First-principles data

formula; space group; system; theory; remark; calculated E_g [eV]; experiment
Hf2GeS4Se2; Cm; -1.5% uniaxial strain along [010]; LDA; -; 0.00; -
K5AmTaP4; Cc; -; r²SCAN+rVV10; -; 0.40; -
Zr₄N; #221; -; HSE06; -; 0.00; -
MgC₂O₄; #14; -; HSE06; -; 5.30; -
Zr₂TiV₆Mn₃; #71; uniaxial [001] strain of -0.5%; HSE06; -; 0.00; -
AgCuScF6; C2/c; -; HSE06; -; 3.48; -
MnGeSb₂; #122; -; HSE06; -; 1.05; -
Rb₂TmInI₆; #148; -; HSE06; 4f levels left out; 3.25; -
Mn₂CoGa; #216; +3.6% biaxial strain parallel to (001), zero out-of-plane strain; HSE06; -; 0.00; unstrained Mn2CoGa (F-43m): band gap 0 eV (metallic, no gap)
BeAl₂Te₃Se; #1; uniaxial [100] strain of -1.5%; MGGAC; -; 2.57; -
ordered In₀.₅Ga₁.₅O₃; #146; start: r²SCAN; GW (G₀W₀@r²SCAN); -; 4.37; In0.5Ga1.5O3 (alloy, monoclinic beta-Ga2O3 type (dominant), C2/m): band gap 4.55 eV (film)
BiInS₃(001) surface; #62; 13.0-Å-thick slab; HISS; -; 2.85; BiInS3 (Pnma): band gap 1.3 eV (film, 500 nm, optical absorption)
ordered PbS₀.₂Se₀.₆Te₀.₂; #107; -; HSE06; -; 0.82; -
HfZrCS; R3m; -; HSEsol+SOC; -; 0.00; -
LaInO₃; #194; -; r2SCAN; -; 2.72; -
PbSe; #63; -; QSGW; -; 1.69; PbSe (Fm-3m): band gap 0.27 eV (approximate)
K₂NaAgF₆; #225; -; HSE06; -; 2.86; -
BaSrIn₂O₅; #46; random solid solution; HSE06; -; 2.27; -
Hf₂Mn₄Al₃; #164; -; LDA; -; 0.00; -
HfNbIn; #107; -; HSE03; -; 0.00; -
NaEuP₄O₁₂; #14; -; r2SCAN; -; 0.84; -
Ta₂V₃W; #166; biaxial ε_∥ = +2%, (11-20) plane; LDA; -; 0.00; -
Ga0.75Sc0.25TaO4; P2/c; random alloy; HSE06; -; 5.21; -
Cs2NiTe2; Cmmm; -; DD-r²SCANH with spin-orbit coupling; -; 1.70; -
InSH; #6; -; evGW@r²SCAN; -; 3.44; -
ordered Cd₀.₆Hg₀.₄Se₀.₂Te₀.₈; #160; -; HISS; -; 0.96; -
Zn₃STeSe; #9; -; N12-SX; -; 2.44; -
MnNi₄Si₄Ge₂; #5; -; r²SCAN+rVV10; -; 0.00; -
RbMgP; #129; -; HSE06; -; 2.39; -
RaCrTeO6; C2; -; r2SCAN; -; 0.91; -
UO₂Cl; #63; -; r²SCAN+rVV10; -; 1.02; -
Ra₃Ta₂VO₉; #164; -; HSE06; -; 2.32; -